Task: estimate the DFT (r2SCAN) result for GaP3N6 [I-42d, tetragonal].
Answer: κ_lat along the a axis at room temperature from the phonon Boltzmann equation in r2SCAN 38.81 W/mK, BTE-calculated b-direction phonon thermal conductivity κph at room temperature in r2SCAN 38.81 W/mK, lattice thermal conductivity along the c axis at room temperature (BTE, r2SCAN) 34.72 W/mK, phonon mean free path at which the normalized cumulative κL reaches 0.5 (BTE with r2SCAN, T = 300 K) 215.7 nm, isotope-pure κph at room temperature, averaged over directions (BTE, r2SCAN) 38.23 W/mK and four-phonon contribution to the total scattering rate of heat-carrying phonons at room temperature (BTE, r2SCAN) 2.4 %

In the lab, Er2SiO5 (C2/c) shows a thermal conductivity of 1.3 W/(m K) (polycrystal, 295 K, hot disk).
Task: estimate the DFT (r2SCAN) result for Er2SiO5 [P21/c].
Answer: κ_lat along the a axis at room temperature from the phonon Boltzmann equation in r2SCAN 2.13 W/mK, BTE-calculated b-direction phonon thermal conductivity κph at room temperature in r2SCAN 3.03 W/mK, lattice thermal conductivity along the c axis at room temperature (BTE, r2SCAN) 3.20 W/mK, phonon mean free path at which the normalized cumulative κL reaches 0.5 (BTE with r2SCAN, T = 300 K) 19.8 nm, isotope-pure κph at room temperature, averaged over directions (BTE, r2SCAN) 2.72 W/mK and four-phonon contribution to the total scattering rate of heat-carrying phonons at room temperature (BTE, r2SCAN) 10.5 %

Q: What does r2SCAN+rVV10 give for HfSe2 [P-3m1]?
A: The κ_lat along the a axis at room temperature from the phonon Boltzmann equation in r2SCAN is 11.35 W/mK, the BTE-calculated b-direction phonon thermal conductivity κph at room temperature in r2SCAN is 11.35 W/mK, the lattice thermal conductivity along the c axis at room temperature (BTE, r2SCAN) is 2.16 W/mK, the phonon mean free path at which the normalized cumulative κL reaches 0.5 (BTE with r2SCAN, T = 300 K) is 69.0 nm, the isotope-pure κph at room temperature, averaged over directions (BTE, r2SCAN) is 8.37 W/mK and the four-phonon contribution to the total scattering rate of heat-carrying phonons at room temperature (BTE, r2SCAN) is 6.6 %.

Task: estimate the DFT (r2SCAN) result for LaHfSbO6 [P312, trigonal].
Answer: κ_lat along the a axis at room temperature from the phonon Boltzmann equation in r2SCAN 6.74 W/mK, BTE-calculated b-direction phonon thermal conductivity κph at room temperature in r2SCAN 6.74 W/mK, lattice thermal conductivity along the c axis at room temperature (BTE, r2SCAN) 4.72 W/mK, phonon mean free path at which the normalized cumulative κL reaches 0.5 (BTE with r2SCAN, T = 300 K) 29.4 nm, isotope-pure κph at room temperature, averaged over directions (BTE, r2SCAN) 6.08 W/mK and four-phonon contribution to the total scattering rate of heat-carrying phonons at room temperature (BTE, r2SCAN) 3.9 %

Task: estimate the DFT (r2SCAN) result for CuZn2InSe4 (copper zinc indium selenide) [I-42m, tetragonal].
Answer: κ_lat along the a axis at room temperature from the phonon Boltzmann equation in r2SCAN 8.23 W/mK, BTE-calculated b-direction phonon thermal conductivity κph at room temperature in r2SCAN 8.23 W/mK, lattice thermal conductivity along the c axis at room temperature (BTE, r2SCAN) 8.27 W/mK, phonon mean free path at which the normalized cumulative κL reaches 0.5 (BTE with r2SCAN, T = 300 K) 120.8 nm, isotope-pure κph at room temperature, averaged over directions (BTE, r2SCAN) 8.35 W/mK and four-phonon contribution to the total scattering rate of heat-carrying phonons at room temperature (BTE, r2SCAN) 14.6 %

Q: What does DFT (r2SCAN) give for chalcopyrite BeSiP2?
A: The κ_lat along the a axis at room temperature from the phonon Boltzmann equation in r2SCAN is 124.00 W/mK, the BTE-calculated b-direction phonon thermal conductivity κph at room temperature in r2SCAN is 124.00 W/mK, the lattice thermal conductivity along the c axis at room temperature (BTE, r2SCAN) is 131.02 W/mK, the phonon mean free path at which the normalized cumulative κL reaches 0.5 (BTE with r2SCAN, T = 300 K) is 639.0 nm, the isotope-pure κph at room temperature, averaged over directions (BTE, r2SCAN) is 128.64 W/mK and the four-phonon contribution to the total scattering rate of heat-carrying phonons at room temperature (BTE, r2SCAN) is 5.1 %.

Task: estimate the DFT (r2SCAN) result for KLiBaZnF6 [F-43m].
Answer: κ_lat along the a axis at room temperature from the phonon Boltzmann equation in r2SCAN 1.87 W/mK, BTE-calculated b-direction phonon thermal conductivity κph at room temperature in r2SCAN 1.87 W/mK, lattice thermal conductivity along the c axis at room temperature (BTE, r2SCAN) 1.87 W/mK, phonon mean free path at which the normalized cumulative κL reaches 0.5 (BTE with r2SCAN, T = 300 K) 6.7 nm, isotope-pure κph at room temperature, averaged over directions (BTE, r2SCAN) 1.88 W/mK and four-phonon contribution to the total scattering rate of heat-carrying phonons at room temperature (BTE, r2SCAN) 16.0 %

Q: What does r2SCAN+rVV10 give for lanthanum diarsenide [P2_1/c, monoclinic]?
A: The κ_lat along the a axis at room temperature from the phonon Boltzmann equation in r2SCAN is 5.03 W/mK, the BTE-calculated b-direction phonon thermal conductivity κph at room temperature in r2SCAN is 3.93 W/mK, the lattice thermal conductivity along the c axis at room temperature (BTE, r2SCAN) is 4.67 W/mK, the phonon mean free path at which the normalized cumulative κL reaches 0.5 (BTE with r2SCAN, T = 300 K) is 37.6 nm, the isotope-pure κph at room temperature, averaged over directions (BTE, r2SCAN) is 4.58 W/mK and the four-phonon contribution to the total scattering rate of heat-carrying phonons at room temperature (BTE, r2SCAN) is 4.2 %.

Q: What does DFT (r2SCAN) give for Zr2N2S [P63/mmc]?
A: The κ_lat along the a axis at room temperature from the phonon Boltzmann equation in r2SCAN is 22.34 W/mK, the BTE-calculated b-direction phonon thermal conductivity κph at room temperature in r2SCAN is 22.34 W/mK, the lattice thermal conductivity along the c axis at room temperature (BTE, r2SCAN) is 11.65 W/mK, the phonon mean free path at which the normalized cumulative κL reaches 0.5 (BTE with r2SCAN, T = 300 K) is 36.8 nm, the isotope-pure κph at room temperature, averaged over directions (BTE, r2SCAN) is 19.65 W/mK and the four-phonon contribution to the total scattering rate of heat-carrying phonons at room temperature (BTE, r2SCAN) is 2.8 %.

Q: What does r2SCAN+rVV10 give for pyrite-type CdSe2?
A: The κ_lat along the a axis at room temperature from the phonon Boltzmann equation in r2SCAN is 1.71 W/mK, the BTE-calculated b-direction phonon thermal conductivity κph at room temperature in r2SCAN is 1.71 W/mK, the lattice thermal conductivity along the c axis at room temperature (BTE, r2SCAN) is 1.71 W/mK, the phonon mean free path at which the normalized cumulative κL reaches 0.5 (BTE with r2SCAN, T = 300 K) is 25.3 nm, the isotope-pure κph at room temperature, averaged over directions (BTE, r2SCAN) is 1.71 W/mK and the four-phonon contribution to the total scattering rate of heat-carrying phonons at room temperature (BTE, r2SCAN) is 11.0 %.

Task: estimate the r2SCAN+rVV10 result for NiGeS [Pca2_1, orthorhombic].
Answer: κ_lat along the a axis at room temperature from the phonon Boltzmann equation in r2SCAN 16.95 W/mK, BTE-calculated b-direction phonon thermal conductivity κph at room temperature in r2SCAN 16.26 W/mK, lattice thermal conductivity along the c axis at room temperature (BTE, r2SCAN) 18.96 W/mK, phonon mean free path at which the normalized cumulative κL reaches 0.5 (BTE with r2SCAN, T = 300 K) 84.0 nm, isotope-pure κph at room temperature, averaged over directions (BTE, r2SCAN) 18.72 W/mK and four-phonon contribution to the total scattering rate of heat-carrying phonons at room temperature (BTE, r2SCAN) 3.0 %